{"compound": "tetragonal RbOsF8", "space_group": "P4/nmm", "method": "r2SCAN", "Neel temperature [K]": 3.7, "mean field temperature [K]": 9.4, "Curie Weiss temperature [K]": -7.7, "magnon bandwidth [meV]": 5.3, "fastest magnon speed [km/s]": 3.3, "slowest magnon speed [km/s]": 0.84}
{"compound": "orthorhombic Mg6Ir", "space_group": "Cmcm", "method": "r2SCAN", "absorption of a small sphere in water (400 to 700 nm) [μm²/μm³]": 16, "absorption of a small sphere in water (700 to 1350 nm) [μm²/μm³]": 3.9}
{"compound": "Gd3Sc2Al3O12 garnet", "experiment": "ordered moment = 6.77 μB (powder, for Gd, field-saturated magnetisation per Gd at 2 K)", "method": "r2SCAN+rVV10", "remark": "the magnetic order is undecided", "largest atomic moment [μB]": 6.88, "magnetisation [T]": 0.00, "lead of parallel spins over the best other order [meV per magnetic atom]": -1}
{"compound": "monoclinic HfTi4N4", "space_group": "C2/m", "method": "r2SCAN", "shear modulus [GPa]": 130, "Young's modulus [GPa]": 330}